Computed values

## cubic Mn2 O7 Pt2 (space group Fd-3m, No. 227), T = 600 K
r²SCAN+U results
median MFP of heat-carrying phonons: 18 nm
median velocity of the phonons responsible for heat conduction: 3.4 km/s
median phonon lifetime (heat-carrying modes): 4.2 ps

## ferroelectric orthorhombic zirconium(IV) oxide, Co interstitial (Co_i)
r²SCAN with HSE06 band edges results
remark: further charges may be stable
0–0 transition energy for electron capture starting from charge state +2: 2.91 eV
reorganization energy for electron capture by the q = +2 defect: 1.13 eV
avg. phonon energy (e⁻ capture at q = +2): 68 meV
lower bound on the HR factor for electron capture at charge +2: 16.7
classical barrier height Eb for radiationless electron capture at defect charge +2: 0.69 eV
emission peak energy for radiative electron capture in charge state +2: 1.77 eV

## orthorhombic Ca1 In1 Ir1 La1 (space group Amm2, No. 38)
DFT (PBEsol) results
compression modulus: 59 GPa

## tetragonal Mg1 Ru3 Si2 (space group P4/mmm, No. 123)
DFT (r2SCAN) results
ε1 at 633 nm: 3.0
imaginary part of the dielectric constant at a wavelength of 633 nm: 8.0

## orthorhombic Ca1 In4 Rh1 (space group Pmma, No. 51)
DFT (r2SCAN) results
lightness in the CIE L*a*b* color space: 84
color coordinate a*: -1
b*: 3
chroma C*: 3

## triclinic Ac2 Ni1 Np1 O8 (space group P-1, No. 2)
r²SCAN+U results
volume per atom: 15.0 Å^3/atom

## cubic cesium cadmium trichloride (space group Pm-3m, No. 221), electron transport
HSE06 + SOC results
max. power factor/τ (T = 300 K): 2.2 ×10¹⁰ W/(m K² s)
max. power factor/τ (T = 600 K): 6.0 ×10¹⁰ W/(m K² s)
max. power factor/τ (T = 900 K): 11 ×10¹⁰ W/(m K² s)

## B2 CoFe, under biaxial strain of +2.4% in the (110) plane, other dimensions fixed
rev-vdW-DF2 results
theoretical band gap: 0.00 eV
expt.: unstrained CoFe (phase not stated): band gap 0 eV (metallic, no gap)

## K3Pu2HfSe6 (space group C2/m)
r²SCAN+rVV10 results
zz component of the Hf electric-field-gradient tensor in its principal axis system: -2.05 ×10²¹ V/m²
EFG asymmetry parameter η at the Hf site: 0.51
absolute value of the nuclear quadrupole coupling constant of hafnium: 167 MHz
highest Hf NQR frequency: 34.8 MHz

## hexagonal Au1 C2 Nb3 (space group P6_3/mmc, No. 194)
DFT (r2SCAN) results
bandwidth of hyperbolic dispersion: 0.00 eV
interband ε2 averaged over 800–2500 nm: 50

## monoclinic Pt4 Sr3 Zn7 (space group C2/m, No. 12)
DFT (r2SCAN) results
N(EF) including spin-orbit coupling: 0.42 per eV per atom

## orthorhombic trilead tetraoxide (space group Pbam, No. 55), Se-on-O substitution (Se_O) (4-fold site), on 1 of 16 sublattice sites
r²SCAN+rVV10 results
substitution energy: 2.42 eV

## trigonal F6 K1 Na1 Os1 (space group P312, No. 149)
hybrid DFT (HSE06) results
theoretical Eg (direct): 2.34 eV

## wolframite-type gallium orthoniobate
DFT-LDA results
theoretical maximum gap around the Fermi energy: 3.086 eV
theoretical energy gap between occupied and unoccupied states: 3.086 eV

## tetragonal In2 Ti1 (space group I4_1/amd, No. 141)
DFT (r2SCAN) results
remark: the magnetic order is undecided
magnetization M: 0.00 μB per atom

## rhombohedral As3 P1 Te4 Y8 (space group R-3m, No. 166)
r²SCAN+rVV10 results
Im ε_inter at ħω = 0.5 eV: 9.9
Im ε_inter at ħω = 0.75 eV: 3.9
Im ε_inter at ħω = 1 eV: 2.0
Im ε_inter at ħω = 1.25 eV: 2.4
Im ε_inter at ħω = 1.5 eV: 6.9
Im ε_inter at ħω = 2 eV: 4.1

## La3LuSe6 (space group Pnnm)
DFT (r2SCAN) results
volume per atom: 27.4 Å^3/atom
expt.: volume 26.68 Å³/atom (193 K, diffraction)

## tetragonal WSi2(001)/cubic AlP(110)
r²SCAN+rVV10 with HSE06 band edges results
remark: this method failed a lab check: a barrier's change between two metals on one substrate
Schottky barrier Φn: 0.792 eV
Schottky barrier Φp: 1.47 eV

## MnSc2Se2S2 (space group Cm)
DFT (r2SCAN) results
average phonon frequency of the Mn atoms: 129 cm-1
average phonon frequency of the Sc atoms: 208 cm-1
average phonon frequency of the Se atoms: 145 cm-1
average phonon frequency of the S atoms: 231 cm-1

## orthorhombic Ge3 Na1 P3 (space group Pmc2_1, No. 26)
BLYP results
formation enthalpy: -0.21 eV atom⁻¹

## monoclinic O48 Pb1 W12 Zn11 (space group C2, No. 5)
r²SCANh results
volume per atom: 11.2 Å^3/atom

## monoclinic As1 Ba1 O6 V1 (space group P2_1/c, No. 14), (0 0 1)-oriented surface, O-terminated, with BaV beneath
DFT (r2SCAN) results
perpendicular relaxation of the outermost oxygen atoms away from the slab's central plane: 0.41 angstrom

## tetragonal Co2 Ga2 Sr1 (space group I4/mmm, No. 139)
DFT (r2SCAN) results
density of states at the Fermi level: 0.089 per eV per atom

## beta-platinic oxide
DFT (r2SCAN) results
formation enthalpy: -0.62 eV atom⁻¹
expt.: PtO2 (phase not stated): formation enthalpy -133.3 kJ/mol

## tetragonal Ag1 F6 K1 Ni2 (space group P4/mmm, No. 123)
r²SCAN+U results
magnetization M: 0.00 μB per atom

## monoclinic As1 Ge5 Ta3 (space group C2, No. 5)
PET-MAD-S 1.6 (machine-learned potential) results
remark: without LO-TO splitting
highest-frequency Γ mode without LO–TO splitting: 244 cm-1

## tetragonal Au4 In1 Mg3 (space group P4/mmm, No. 123)
DFT (r2SCAN) results
abs. cross section per particle volume (small sphere in water, 400–700 nm): 7.9 μm²/μm³
abs. cross section per particle volume (small sphere in water, 700–1350 nm): 2.2 μm²/μm³

## monoclinic Ir1 V9 (space group C2/m, No. 12)
DFT (r2SCAN) results
Im ε_inter at ħω = 0.5 eV: 103
Im ε_inter at ħω = 0.75 eV: 40
Im ε_inter at ħω = 1 eV: 34
Im ε_inter at ħω = 1.25 eV: 33
Im ε_inter at ħω = 1.5 eV: 33
Im ε_inter at ħω = 2 eV: 27

## rhombohedral Ni1 Pt1 Te3 (space group R-3m, No. 166)
r²SCAN+rVV10 results
lightness in the CIE L*a*b* color space: 80
color coordinate a*: -1
b*: 3
chroma C*: 3

## rhombohedral Al1 Ga2 Sn1 (space group R-3m, No. 166)
DFT (r2SCAN) results
Sn 5s PDOS per atom integrated over occupied states: 1.4
occupied Sn 5s band center relative to the Fermi level: -7.01 eV
Sn 5p PDOS per atom integrated over occupied states: 2.4
occupied Sn 5p band center relative to the Fermi level: -3.72 eV

## CsIF4 (space group I4/mcm)
r²SCAN + SOC results
spin splitting ΔEVB: 0.00 meV
spin-splitting parameter α of the valence band: 0.00 eV Å
spin splitting of the conduction band: 0.00 meV
conduction-band spin-splitting coefficient α: 0.00 eV Å

## BaCaSe2 (space group P63/mmc)
HSE12+SOC results
lowest Γ-point phonon frequency excluding acoustic modes (imaginary reported as negative): 52.24 cm-1